Computed values

Calculations on FeVTe4 (Pmn2_1, no. 31) with r²SCAN+rVV10 yield an energy above hull of 71 meV/atom, a cohesive energy of 3.57 eV/atom, a states at Fermi level of 0.38 per eV per atom, an unenhanced Sommerfeld coefficient of 5.34 mJ/(mol K²), a density of 6.85 g/cm³ and a formation energy with spin-orbit coupling of -0.253 eV/atom.
Calculations on La2Pd3Ga4Al (P-4m2, no. 115) with r²SCAN yield an energy above hull of 47 meV/atom, a cohesive energy of 4.33 eV/atom, a states at Fermi level of 0.53 per eV per atom, an unenhanced Sommerfeld coefficient of 12.6 mJ/(mol K²) and a density of 7.58 g/cm³.
With r²SCAN, we obtain for RhPt6Au (C2/m, no. 12) an energy above hull of 38 meV/atom, a cohesive energy of 5.34 eV/atom, a states at Fermi level of 1.16 per eV per atom, an unenhanced Sommerfeld coefficient of 21.92 mJ/(mol K²), a density of 19.78 g/cm³ and a formation energy with spin-orbit coupling of 0.022 eV/atom.
With r²SCAN, we obtain for SrRu2As2 (I4/mmm, no. 139) an energy above hull of 0.0 meV/atom, a cohesive energy of 4.79 eV/atom, a states at Fermi level of 0.33 per eV per atom, an unenhanced Sommerfeld coefficient of 3.85 mJ/(mol K²) and a density of 7.34 g/cm³. In experiments on it, the Sommerfeld coefficient is 4.1 mJ/(mol K²) (below 8 K, from the heat capacity, on a polycrystal).
With r²SCAN, we obtain for La2PdCu (Amm2, no. 38) an energy above hull of 16 meV/atom, a cohesive energy of 4.45 eV/atom, a states at Fermi level of 0.98 per eV per atom, an unenhanced Sommerfeld coefficient of 9.24 mJ/(mol K²) and a density of 7.29 g/cm³.
Calculations on MnRu4Al3 (Pmmm, no. 47) with r²SCAN yield an energy above hull of 24 meV/atom, a cohesive energy of 5.48 eV/atom, a states at Fermi level of 0.74 per eV per atom, an unenhanced Sommerfeld coefficient of 14.00 mJ/(mol K²) and a density of 8.45 g/cm³.
Calculations on Cu2AuGaTe4 (I-42m) with r²SCAN+rVV10 yield an energy above hull of 46 meV/atom, a cohesive energy of 3.29 eV/atom, a states at Fermi level of 0.60 per eV per atom, an unenhanced Sommerfeld coefficient of 11.20 mJ/(mol K²), a density of 6.99 g/cm³ and a formation energy with spin-orbit coupling of -0.150 eV/atom.
Calculations on ScTi4In5 (P4/mmm, no. 123) with r²SCAN yield an energy above hull of 11 meV/atom, a cohesive energy of 3.79 eV/atom, a states at Fermi level of 0.50 per eV per atom, an unenhanced Sommerfeld coefficient of 11.8 mJ/(mol K²) and a density of 6.82 g/cm³.
With r²SCAN, we obtain for Y4AlSb (F-43m) an energy above hull of 75 meV/atom, a cohesive energy of 4.36 eV/atom, a states at Fermi level of 0.47 per eV per atom, an unenhanced Sommerfeld coefficient of 6.60 mJ/(mol K²), a density of 4.91 g/cm³ and a formation energy with spin-orbit coupling of -0.595 eV/atom.
With r²SCAN, we obtain for Eu2RhCuIn4 (Amm2, no. 38) an energy above hull of 31 meV/atom, a cohesive energy of 3.45 eV/atom, a states at Fermi level of 0.66 per eV per atom, an unenhanced Sommerfeld coefficient of 12.48 mJ/(mol K²) and a density of 8.41 g/cm³.
Calculations on VNiGa2 (P4/mmm, no. 123) with r²SCAN yield an energy above hull of 85 meV/atom, a cohesive energy of 4.04 eV/atom, a states at Fermi level of 0.52 per eV per atom, an unenhanced Sommerfeld coefficient of 4.92 mJ/(mol K²) and a density of 7.97 g/cm³.
With r²SCAN, we obtain for Ca3ScNi8 (R3m, no. 160) an energy above hull of 25 meV/atom, a cohesive energy of 4.15 eV/atom, a states at Fermi level of 0.94 per eV per atom, an unenhanced Sommerfeld coefficient of 26.8 mJ/(mol K²) and a density of 6.02 g/cm³.
With r²SCAN, we obtain for Zr5Si3B (P6_3/mcm, no. 193) an energy above hull of 79 meV/atom, a cohesive energy of 6.28 eV/atom, a states at Fermi level of 0.61 per eV per atom, an unenhanced Sommerfeld coefficient of 12.96 mJ/(mol K²) and a density of 5.80 g/cm³.
With r²SCAN, we obtain for Rh8Pt2Sn (C2/m, no. 12) an energy above hull of 34 meV/atom, a cohesive energy of 5.39 eV/atom, a states at Fermi level of 1.26 per eV per atom, an unenhanced Sommerfeld coefficient of 32.6 mJ/(mol K²), a density of 13.88 g/cm³ and a formation energy with spin-orbit coupling of -0.107 eV/atom.
With r²SCAN, we obtain for Sr3Cu2Zn2As4 (P-3m1, no. 164) an energy above hull of 0.0 meV/atom, a cohesive energy of 3.40 eV/atom, a states at Fermi level of 0.007 per eV per atom, an unenhanced Sommerfeld coefficient of 0.18 mJ/(mol K²) and a density of 5.54 g/cm³.
Calculations on PuIn2Bi (P4/mmm, no. 123) with r²SCAN+rVV10 yield an energy above hull of 0.0 meV/atom, a cohesive energy of 3.34 eV/atom, a states at Fermi level of 0.61 per eV per atom, an unenhanced Sommerfeld coefficient of 5.76 mJ/(mol K²), a density of 10.81 g/cm³ and a formation energy with spin-orbit coupling of -0.415 eV/atom.
With r²SCAN, we obtain for Ti2Ni2CuAl5 (P4/mbm, no. 127) an energy above hull of 98 meV/atom, a cohesive energy of 4.51 eV/atom, a states at Fermi level of 0.33 per eV per atom, an unenhanced Sommerfeld coefficient of 7.8 mJ/(mol K²) and a density of 4.82 g/cm³.
Calculations on ordered Y2BiTe0.5Se0.5 (P2/m, no. 10) with r²SCAN+rVV10 yield an energy above hull of 46 meV/atom, a cohesive energy of 4.91 eV/atom, a states at Fermi level of 0.40 per eV per atom, an unenhanced Sommerfeld coefficient of 3.72 mJ/(mol K²), a density of 7.09 g/cm³ and a formation energy with spin-orbit coupling of -1.439 eV/atom.
Calculations on La3Co2Zn4 (C2/m) with r²SCAN yield an energy above hull of 116 meV/atom, a cohesive energy of 3.18 eV/atom, a states at Fermi level of 0.56 per eV per atom, an unenhanced Sommerfeld coefficient of 11.88 mJ/(mol K²) and a density of 6.70 g/cm³.
With r²SCAN, we obtain for Ca2Pt4Sn3Sb (P-4m2, no. 115) an energy above hull of 98 meV/atom, a cohesive energy of 4.69 eV/atom, a states at Fermi level of 0.41 per eV per atom, an unenhanced Sommerfeld coefficient of 9.6 mJ/(mol K²), a density of 9.85 g/cm³ and a formation energy with spin-orbit coupling of -0.741 eV/atom.
With r²SCAN, we obtain for Ni12Zn3Al (P4/mmm, no. 123) an energy above hull of 17 meV/atom, a cohesive energy of 4.17 eV/atom, a states at Fermi level of 0.63 per eV per atom, an unenhanced Sommerfeld coefficient of 23.7 mJ/(mol K²) and a density of 8.75 g/cm³.
With r²SCAN+rVV10, we obtain for Ti5Te6Se2 (C2/m, no. 12) an energy above hull of 6 meV/atom, a cohesive energy of 4.45 eV/atom, a states at Fermi level of 0.37 per eV per atom, an unenhanced Sommerfeld coefficient of 11.4 mJ/(mol K²), a density of 5.97 g/cm³ and a formation energy with spin-orbit coupling of -0.983 eV/atom.
Calculations on Mn24Co5 (P1, no. 1) with r²SCAN yield an energy above hull of 201 meV/atom, a cohesive energy of 3.40 eV/atom, a states at Fermi level of 0.57 per eV per atom, an unenhanced Sommerfeld coefficient of 38.9 mJ/(mol K²) and a density of 6.91 g/cm³.
With r²SCAN, we obtain for Pd6Cu2Au (Fmmm, no. 69) an energy above hull of 14 meV/atom, a cohesive energy of 4.04 eV/atom, a states at Fermi level of 0.92 per eV per atom, an unenhanced Sommerfeld coefficient of 19.53 mJ/(mol K²), a density of 12.24 g/cm³ and a formation energy with spin-orbit coupling of -0.070 eV/atom.